compound  symmetry  case  functional  remark  result  expt.
FeRu5 intermetallic  Amm2, orthorhombic  -  r²SCAN  -  bulk modulus 294 GPa  -
W5O12 (tungsten oxide)  P2_13, cubic  -  r2SCAN+U  -  density 5.60 g/cm³  -
Fm-3m Ag(111) on Cmcm MgTi2O5(001)  -  -  r2SCAN+rVV10 with HSE06 band edges  this method failed a lab check: a barrier's change between two metals on one substrate  electron barrier 1.53 eV; hole barrier 2.92 eV  -
SrLa3Mg4 intermetallic  Pmmm, orthorhombic  -  r²SCAN  -  field gradient Vzz (Sr) 2.68 ×10²¹ V/m²; field gradient's asymmetry (Sr) 0.20; quadrupole coupling size (Sr) 19.7 MHz; highest NQR line (Sr) 3.28 MHz  -
RaAu2O4 (radium gold oxide)  I4_1/a, tetragonal  -  r²SCAN  -  electron density of states mass 9.7 m_e; effective density of conduction states at 300 K 7.6e+20 per cm³; distance to the next conduction band 0.12 eV; hole mass 4.3 m_e; hole density of states mass 8.9 m_e; effective density of valence states at 300 K 6.7e+20 per cm³  -
Cd2GeSe4  I-42m  -  r2SCAN+rVV10  -  energy above hull 10 meV/atom; cohesive energy 3.05 eV/atom; density 5.21 g/cm³  -
Ca4Pd4ZnAg  C2/m  -  PET-OMAD-S (machine-learned potential)  -  bulk modulus 69 GPa  -
Mn5VO12  C2/m  -  r2SCAN+U+rVV10  -  other spins edge below the valence band top 1.12 eV; other spins edge above the conduction band bottom 0.63 eV  -
C4H10Cl2FeN2  C2/c  -  r2SCAN+rVV10  -  shear modulus 11.4 GPa; Young's modulus 29.3 GPa; Poisson ratio 0.28; density 1.86 g/cm³; hydrostatic bulk modulus 20.3 GPa; universal anisotropy index 1.1  -
RbKCoCl4 (rubidium potassium cobalt chloride)  P2_1/m, monoclinic  -  r2SCAN+U+rVV10  -  hole mass (along b) 4.6 m_e; hole mass (at 15° from [10−1]) 26 m_e; hole mass (at 3° from [101]) 33 m_e  -
La3FeO6 (lanthanum iron oxide)  Cmc2_1, orthorhombic  -  r2SCAN+U  -  Curie temperature 9.7 K; mean field temperature 15 K; Curie Weiss temperature 15 K; magnon bandwidth 2.8 meV; spin wave stiffness 6.3 meV Å²; exchange stiffness 0.08 pJ/m  -
Zr2Re7N14 (zirconium rhenium nitride)  C222_1, orthorhombic  -  r²SCAN  -  shear modulus 137 GPa; Young's modulus 343 GPa  -
MgCu2Zn3O6 (magnesium copper zinc oxide)  P31m, trigonal  -  AM05  -  density of states within about 0.4 eV of the Fermi level 0.544 states/eV per atom; spin polarisation near the Fermi level -44.86 %; largest spin moment on one atom 0.588 μB  -
C4H6HgN8  I41/a  -  r2SCAN+rVV10  -  electrons per atom (filled shells, H 1s) 0.6; band centre from the valence band top (filled shells, H 1s) -4.09 eV  -
zircon-type CrO4Y  -  -  PBEsol  -  energy of formation -2.68 eV per atom  -
O13P3V3Zn  P2_1, monoclinic  -  r2SCAN+U  -  net moment 0.30 μB per atom  -
α-WB  I41/amd  dilute V solute  r²SCAN  -  heat of solution of V on W's site -1.82 eV; heat of solution of V on W's site at saturation -0.12 eV; change of volume by one atom of V on W's site -2.5 Å³  -
As2S3  C2/m, monoclinic  -  r2SCAN+rVV10  -  energy above hull 61 meV/atom; cohesive energy 3.18 eV/atom; density 3.75 g/cm³  As2S3 (orpiment, P21/c): density = 3.48 g/cm³ (calculated from X-ray cell); As2S3 (phase not stated): cohesive energy = 3.32 eV per atom (heats of formation)
Sr5Ga6O14 (strontium gallium oxide)  P2_1/c, monoclinic  O interstitial (O_i)  r2SCAN with HSE06 band edges  -  zero phonon line (hole capture at charge -2) 2.40 eV  -
AgHf2Se4 (silver hafnium selenide)  C2/c, monoclinic  -  r2SCAN+rVV10  -  density 7.69 g/cm³; energy above competing phases 38 meV/atom; cohesive energy 5.19 eV/atom; states at Fermi level 0.11 per eV per atom  -
P63/mcm Zr5Al3C(0001) on P63/mmc Re(0001)  -  -  r2SCAN+rVV10  -  work of separation 4.30 J/m²; shortest distance across 2.54 Å; contact potential -0.855 eV  -
CeClTe  Pnma, orthorhombic  -  r2SCAN+rVV10  -  elastic constant (C44) 32.7 GPa; elastic constant (C55) 30.0 GPa; elastic constant (C66) 45.4 GPa  -
L21 AlCu2Mn(110) surface  -  slab thickness = 8.3 Å  TM  doubtful: it includes the strain energy of another functional's geometry  surface energy 2.00 J/m²  -
NaAgMoCl6 (sodium silver molybdenum chloride)  P-31c, trigonal  -  HSE06  -  sizes of the largest moments within atomic spheres (Mo) 1.41 μB  -
V3WFe2 intermetallic  Cmmm, orthorhombic  -  r²SCAN  -  energy of formation -0.04 eV per atom  -
Ca2Ga3Ge (calcium gallium germanide)  Pmm2, orthorhombic  -  r²SCAN  -  plasma frequency 3.53 eV; rms Fermi velocity 6.57 ×10⁵ m/s; resistivity times mean free path 26.9 ×10⁻¹⁶ Ω m²; lowest plasma frequency 3.30 eV; highest plasma frequency 3.86 eV; resistivity times mean free path along best axis 22.8 ×10⁻¹⁶ Ω m²  -
CuP2 (copper phosphide)  P2_1/c, monoclinic  -  r²SCAN  -  theoretical band gap 1.01 eV  band gap = 1.51 eV (optical absorption edge at room temperature)
Pt2NiIn intermetallic  I4/mmm, tetragonal  -  r²SCAN  -  bulk modulus 194 GPa  -
MgHgS2 (magnesium mercury sulfide)  P3m1, trigonal  (10-10) surface, MgS termination above HgS, from the bulk band edges  HSE06  -  surface ionization energy 6.26 eV  -
Ca2Cu6As5 (calcium copper arsenide)  I4/mmm, tetragonal  -  r²SCAN  -  interband ε2 (3 eV) 13; interband ε2 (5 eV) 8.0  -
C9H20Cl2N2O5Pt  P-1, triclinic  -  r2SCAN+rVV10 shifted to the HSE06 gap  -  refractive index at long wavelengths 1.72; electronic permittivity 2.95; refractive index at 589 nm 1.75; birefringence at long wavelengths 0.051; birefringence at 589 nm 0.057; Abbe number 34  -
Ca6K2O15Si4  P2/c, monoclinic  vacancy on the K sublattice (V_K)  HSE06  further charges may be stable  transition level above valence band (0/-1) 0.73 eV; transition level below conduction band (0/-1) 5.93 eV  -